{"formula": "Nb4AlC3", "sg": "P6_3/mmc", "xc": "revTPSS", "isotropic shear modulus [GPa]": 155, "isotropic Young's modulus [GPa]": 378, "isotropic Poisson's ratio": 0.222, "elastic constant C11 [GPa]": 441, "elastic constant C12 [GPa]": 129, "elastic constant C13 [GPa]": 137, "measured": "shear modulus = 127 GPa (413 MAX phase), Young's modulus = 306 GPa, Poisson's ratio = 0.2 (413 MAX phase)"}
{"formula": "R-3c InBO3 (10-14) with a P6_3/mmc Mg (10-11) overlayer", "xc": "r2SCAN+rVV10", "shortest distance across [Å]": 1.94, "interface dipole [eV]": -0.39}
{"formula": "BaSb2B4O12", "sg": "C2/c", "case": "600 K", "xc": "r²SCAN", "median free path (heat carriers) [nm]": 6.1, "median speed (heat carriers) [km/s]": 2.4, "median lifetime (heat carriers) [ps]": 2.6}
{"formula": "Li2NiPdCd2In2", "sg": "P-4m2", "xc": "r²SCAN", "plasma frequency [eV]": 7.07, "rms Fermi velocity [×10⁵ m/s]": 10.0, "resistivity times mean free path [×10⁻¹⁶ Ω m²]": 10.1, "lowest plasma frequency [eV]": 6.64, "highest plasma frequency [eV]": 7.27, "resistivity times mean free path along best axis [×10⁻¹⁶ Ω m²]": 9.53}
{"formula": "Ca2TiTaO6", "sg": "C2/m", "xc": "r2SCAN+U", "Neel temperature [K]": 21, "mean field temperature [K]": 58, "Curie Weiss temperature [K]": -76, "magnon bandwidth [meV]": 30, "fastest magnon speed [km/s]": 20}
{"formula": "LiGdF4", "sg": "I41/a", "xc": "r2SCANh", "elastic constant C33 [GPa]": 164, "elastic constant C44 [GPa]": 39.3, "elastic constant C66 [GPa]": 25.5}
{"formula": "C10H14CuN2O6Se", "sg": "P-1", "xc": "HSE06", "sizes of the largest moments within atomic spheres (Cu) [μB]": 0.74}
{"formula": "MgCd2Se2Te", "sg": "Cm", "case": "in the MgZn2Se2Te lattice", "xc": "r²SCAN", "mean distance to the nearest neighbour [Å]": 2.511, "mean distance from the Cd site to its 4 nearest neighbours [Å]": 2.602}
{"formula": "Ca4DyO(BO3)3", "sg": "Cm", "xc": "r²SCAN", "volume [Å³ per atom]": 12.3}
{"formula": "P2_1/c Ba2Bi2O5 (100) with an Immm V3B4 (001) overlayer", "xc": "r2SCAN+rVV10", "remark": "this method failed a lab check: work of separation", "work of separation [J/m²]": 1.82}
{"formula": "TaSi", "sg": "Pnma", "xc": "HSE06", "density of states within about 0.4 eV of the Fermi level [states/eV per atom]": 0.391}
{"formula": "Ba3Mg2Zn4", "sg": "C2/m", "xc": "r²SCAN", "unscreened plasma energy of free electrons [eV]": 2.91, "least unscreened plasma energy over polarisations [eV]": 2.08, "lowest plasmon [eV]": 9.24, "plasmonic quality −ε1/ε2 at 633 nm": 0.92, "sunlight absorbed by an opaque piece [%]": 33, "daylight through a 10 nm film [%]": 42}